DFT results

Calculations on Pt1 Sn2 Y2 (C2/m) with DFT (r2SCAN) (remark: metallic, and in good metals electrons carry most of the heat) yield a K/μ of 2.15, a longitudinal acoustic velocity of 4.17 km s⁻¹, a shear wave velocity of 2.23 km s⁻¹, a Debye sound velocity v_D of 2.50 km s⁻¹, a Debye temperature of 257 K and a minimum lattice contribution to the thermal conductivity of 0.57 W/m-K.
With DFT (r2SCAN), we obtain for Hf2 N2 S1 (Immm) a K/μ of 2.00, a longitudinal acoustic velocity of 5.35 km s⁻¹, a shear wave velocity of 2.93 km s⁻¹, a Debye sound velocity v_D of 3.27 km s⁻¹, a Debye temperature of 381 K and a minimum lattice contribution to the thermal conductivity of 0.96 W/m-K.
Calculations on Co2Ru2Ir5 (P-1) with DFT (r2SCAN) (remark: metallic, and in good metals electrons carry most of the heat) yield a K/μ of 1.66, a longitudinal acoustic velocity of 5.66 km s⁻¹, a shear wave velocity of 3.27 km s⁻¹, a Debye sound velocity v_D of 3.63 km s⁻¹, a Debye temperature of 455 K and a minimum lattice contribution to the thermal conductivity of 1.2 W/m-K.
With DFT (r2SCAN), we obtain for B3 Sc1 V1 (Cmcm) (remark: metallic, and in good metals electrons carry most of the heat) a K/μ of 1.09, a longitudinal acoustic velocity of 10.6 km s⁻¹, a shear wave velocity of 6.82 km s⁻¹, a Debye sound velocity v_D of 7.49 km s⁻¹, a Debye temperature of 1051 K and a minimum lattice contribution to the thermal conductivity of 3.0 W/m-K.
Calculations on Co1 Ni1 Se4 (P2/m) with r2SCAN+rVV10 (remark: metallic, and in good metals electrons carry most of the heat) yield a K/μ of 2.44, a longitudinal acoustic velocity of 3.86 km s⁻¹, a shear wave velocity of 1.99 km s⁻¹, a Debye sound velocity v_D of 2.22 km s⁻¹, a Debye temperature of 253 K and a minimum lattice contribution to the thermal conductivity of 0.64 W/m-K.
With DFT (r2SCAN), we obtain for Bi3 Cu1 O6 (P2/m) a K/μ of 2.55, a longitudinal acoustic velocity of 3.99 km s⁻¹, a shear wave velocity of 2.02 km s⁻¹, a Debye sound velocity v_D of 2.27 km s⁻¹, a Debye temperature of 276 K and a minimum lattice contribution to the thermal conductivity of 0.75 W/m-K.
Calculations on As1 Hf2 P1 S2 (Imm2) with DFT (r2SCAN) (remark: metallic, and in good metals electrons carry most of the heat) yield a K/μ of 1.50, a longitudinal acoustic velocity of 5.33 km s⁻¹, a shear wave velocity of 3.17 km s⁻¹, a Debye sound velocity v_D of 3.51 km s⁻¹, a Debye temperature of 396 K and a minimum lattice contribution to the thermal conductivity of 0.94 W/m-K.
With DFT (r2SCAN), we obtain for Ta2 Ti1 W1 (P4/mmm) (remark: metallic, and in good metals electrons carry most of the heat) a K/μ of 2.76, a longitudinal acoustic velocity of 4.51 km s⁻¹, a shear wave velocity of 2.23 km s⁻¹, a Debye sound velocity v_D of 2.50 km s⁻¹, a Debye temperature of 289 K and a minimum lattice contribution to the thermal conductivity of 0.75 W/m-K.
With r2SCAN+U, we obtain for trirutile Fe2TeO6 a K/μ of 2.01, a longitudinal acoustic velocity of 7.68 km s⁻¹, a shear wave velocity of 4.20 km s⁻¹, a Debye sound velocity v_D of 4.68 km s⁻¹, a Debye temperature of 631 K and a minimum lattice contribution to the thermal conductivity of 1.8 W/m-K.
With DFT (r2SCAN), we obtain for Hf3 Mg1 Pd4 (P4/mmm) (remark: metallic, and in good metals electrons carry most of the heat) a K/μ of 4.19, a longitudinal acoustic velocity of 4.01 km s⁻¹, a shear wave velocity of 1.71 km s⁻¹, a Debye sound velocity v_D of 1.93 km s⁻¹, a Debye temperature of 220 K and a minimum lattice contribution to the thermal conductivity of 0.61 W/m-K.
With r2SCAN+U, we obtain for Ba2 La2 Mn4 O11 (Cmmm) a K/μ of 1.74, a longitudinal acoustic velocity of 6.36 km s⁻¹, a shear wave velocity of 3.63 km s⁻¹, a Debye sound velocity v_D of 4.03 km s⁻¹, a Debye temperature of 511 K and a minimum lattice contribution to the thermal conductivity of 1.4 W/m-K.
Calculations on Gd2S3-type Sc2O3 (Pnma) with DFT (r2SCAN) yield a K/μ of 2.22, a longitudinal acoustic velocity of 8.09 km s⁻¹, a shear wave velocity of 4.29 km s⁻¹, a Debye sound velocity v_D of 4.79 km s⁻¹, a Debye temperature of 656 K and a minimum lattice contribution to the thermal conductivity of 2.0 W/m-K. When Sc2O3 (Ia-3) is measured, the longitudinal speed of sound is 8.8 km/s (at room temperature, by ultrasonic pulse-echo, on a polycrystal) and the transverse speed of sound is 4.801 km/s (polycrystal, 99.8% dense, ultrasonic pulse-echo).
With DFT (r2SCAN), we obtain for Ge1 Ni2 V1 (P21/m) (remark: metallic, and in good metals electrons carry most of the heat) a K/μ of 2.68, a longitudinal acoustic velocity of 5.41 km s⁻¹, a shear wave velocity of 2.70 km s⁻¹, a Debye sound velocity v_D of 3.03 km s⁻¹, a Debye temperature of 390 K and a minimum lattice contribution to the thermal conductivity of 1.1 W/m-K.
With DFT (r2SCAN), we obtain for quaternary Heusler MnCoNiSn (remark: metallic, and in good metals electrons carry most of the heat) a K/μ of 1.97, a longitudinal acoustic velocity of 5.42 km s⁻¹, a shear wave velocity of 2.98 km s⁻¹, a Debye sound velocity v_D of 3.32 km s⁻¹, a Debye temperature of 413 K and a minimum lattice contribution to the thermal conductivity of 1.1 W/m-K.
With DFT (r2SCAN), we obtain for Ca2IrPtGe4 (Amm2) (remark: metallic, and in good metals electrons carry most of the heat) a K/μ of 2.32, a longitudinal acoustic velocity of 3.85 km s⁻¹, a shear wave velocity of 2.02 km s⁻¹, a Debye sound velocity v_D of 2.25 km s⁻¹, a Debye temperature of 250 K and a minimum lattice contribution to the thermal conductivity of 0.61 W/m-K.
With DFT (r2SCAN), we obtain for K6 Na14 Tl18 Zn1 (Pm-3) a K/μ of 1.34, a longitudinal acoustic velocity of 2.51 km s⁻¹, a shear wave velocity of 1.54 km s⁻¹, a Debye sound velocity v_D of 1.70 km s⁻¹, a Debye temperature of 162 K and a minimum lattice contribution to the thermal conductivity of 0.32 W/m-K.
With DFT (r2SCAN), we obtain for Cu1 Ga1 Mg1 Pt1 (F-43m) (remark: metallic, and in good metals electrons carry most of the heat) a K/μ of 4.25, a longitudinal acoustic velocity of 4.18 km s⁻¹, a shear wave velocity of 1.77 km s⁻¹, a Debye sound velocity v_D of 2.00 km s⁻¹, a Debye temperature of 244 K and a minimum lattice contribution to the thermal conductivity of 0.72 W/m-K.
Calculations on Co4 Hf1 Rh1 (F-43m) with DFT (r2SCAN) (remark: metallic, and in good metals electrons carry most of the heat) yield a K/μ of 2.68, a longitudinal acoustic velocity of 5.27 km s⁻¹, a shear wave velocity of 2.63 km s⁻¹, a Debye sound velocity v_D of 2.95 km s⁻¹, a Debye temperature of 376 K and a minimum lattice contribution to the thermal conductivity of 1.1 W/m-K.
Calculations on Co3 Ga4 Pd1 (Pmmm) with DFT (r2SCAN) (remark: metallic, and in good metals electrons carry most of the heat) yield a K/μ of 2.40, a longitudinal acoustic velocity of 5.33 km s⁻¹, a shear wave velocity of 2.76 km s⁻¹, a Debye sound velocity v_D of 3.09 km s⁻¹, a Debye temperature of 396 K and a minimum lattice contribution to the thermal conductivity of 1.1 W/m-K.
With r2SCAN+rVV10, we obtain for Ba2 S5 Sn1 Zn1 (Cmc21) a K/μ of 2.01, a longitudinal acoustic velocity of 4.10 km s⁻¹, a shear wave velocity of 2.24 km s⁻¹, a Debye sound velocity v_D of 2.50 km s⁻¹, a Debye temperature of 254 K and a minimum lattice contribution to the thermal conductivity of 0.56 W/m-K.
Calculations on Sc2Rh3Pt3 (Pmmm) with DFT (r2SCAN) (remark: metallic, and in good metals electrons carry most of the heat) yield a K/μ of 1.95, a longitudinal acoustic velocity of 5.18 km s⁻¹, a shear wave velocity of 2.86 km s⁻¹, a Debye sound velocity v_D of 3.18 km s⁻¹, a Debye temperature of 382 K and a minimum lattice contribution to the thermal conductivity of 0.99 W/m-K.
With r2SCAN+rVV10, we obtain for Dy5Sb3 (P63/mcm) (remark: metallic, and in good metals electrons carry most of the heat) a K/μ of 1.75, a longitudinal acoustic velocity of 3.82 km s⁻¹, a shear wave velocity of 2.17 km s⁻¹, a Debye sound velocity v_D of 2.42 km s⁻¹, a Debye temperature of 240 K and a minimum lattice contribution to the thermal conductivity of 0.51 W/m-K.
With DFT (r2SCAN), we obtain for In2SnMoO8 (Cmmm) a K/μ of 2.39, a longitudinal acoustic velocity of 6.71 km s⁻¹, a shear wave velocity of 3.48 km s⁻¹, a Debye sound velocity v_D of 3.89 km s⁻¹, a Debye temperature of 502 K and a minimum lattice contribution to the thermal conductivity of 1.4 W/m-K.
Calculations on Cs2NaCeCl6 (Fm-3m) with r2SCAN+U yield a K/μ of 1.86, a longitudinal acoustic velocity of 3.28 km s⁻¹, a shear wave velocity of 1.84 km s⁻¹, a Debye sound velocity v_D of 2.04 km s⁻¹, a Debye temperature of 190 K and a minimum lattice contribution to the thermal conductivity of 0.38 W/m-K.
With DFT (r2SCAN), we obtain for B4 Fe5 Y2 (Fmmm) (remark: metallic, and in good metals electrons carry most of the heat) a K/μ of 1.77, a longitudinal acoustic velocity of 6.67 km s⁻¹, a shear wave velocity of 3.79 km s⁻¹, a Debye sound velocity v_D of 4.21 km s⁻¹, a Debye temperature of 549 K and a minimum lattice contribution to the thermal conductivity of 1.5 W/m-K.
Calculations on CuC3N3H4Cl (P-1) with r2SCAN+rVV10 yield a K/μ of 2.30, a longitudinal acoustic velocity of 4.10 km s⁻¹, a shear wave velocity of 2.15 km s⁻¹, a Debye sound velocity v_D of 2.40 km s⁻¹, a Debye temperature of 324 K and a minimum lattice contribution to the thermal conductivity of 0.96 W/m-K.
Calculations on InTe5 (Cm) with r2SCAN+rVV10 (remark: metallic, and in good metals electrons carry most of the heat) yield a K/μ of 8.39, a longitudinal acoustic velocity of 2.72 km s⁻¹, a shear wave velocity of 0.87 km s⁻¹, a Debye sound velocity v_D of 0.99 km s⁻¹, a Debye temperature of 94 K and a minimum lattice contribution to the thermal conductivity of 0.25 W/m-K.
With DFT (r2SCAN), we obtain for ZrFe4P12 (Im-3) (remark: metallic, and in good metals electrons carry most of the heat) a K/μ of 1.27, a longitudinal acoustic velocity of 8.41 km s⁻¹, a shear wave velocity of 5.21 km s⁻¹, a Debye sound velocity v_D of 5.75 km s⁻¹, a Debye temperature of 718 K and a minimum lattice contribution to the thermal conductivity of 1.8 W/m-K.
Calculations on Br15 C4 Pr10 (P-1) with r2SCAN+rVV10 (remark: metallic, and in good metals electrons carry most of the heat) yield a K/μ of 1.84, a longitudinal acoustic velocity of 3.11 km s⁻¹, a shear wave velocity of 1.75 km s⁻¹, a Debye sound velocity v_D of 1.94 km s⁻¹, a Debye temperature of 187 K and a minimum lattice contribution to the thermal conductivity of 0.38 W/m-K.
With DFT (r2SCAN), we obtain for PtZn7 (Fm-3m) (remark: metallic, and in good metals electrons carry most of the heat) a K/μ of 3.10, a longitudinal acoustic velocity of 4.24 km s⁻¹, a shear wave velocity of 2.01 km s⁻¹, a Debye sound velocity v_D of 2.27 km s⁻¹, a Debye temperature of 280 K and a minimum lattice contribution to the thermal conductivity of 0.79 W/m-K.
Calculations on Ni3Au2Zn4 (C2/m) with DFT (r2SCAN) (remark: metallic, and in good metals electrons carry most of the heat) yield a K/μ of 3.43, a longitudinal acoustic velocity of 4.36 km s⁻¹, a shear wave velocity of 2.00 km s⁻¹, a Debye sound velocity v_D of 2.25 km s⁻¹, a Debye temperature of 283 K and a minimum lattice contribution to the thermal conductivity of 0.83 W/m-K.
With DFT (r2SCAN), we obtain for In1 O6 Te1 Y1 (P312) a K/μ of 2.14, a longitudinal acoustic velocity of 6.36 km s⁻¹, a shear wave velocity of 3.41 km s⁻¹, a Debye sound velocity v_D of 3.81 km s⁻¹, a Debye temperature of 480 K and a minimum lattice contribution to the thermal conductivity of 1.3 W/m-K.